First-principles data

Within HSEsol, LiN3 in C2/m is found to have a bulk elastic modulus of 39 GPa. Experiment gives it a bulk modulus of 19.1 GPa (equation of state).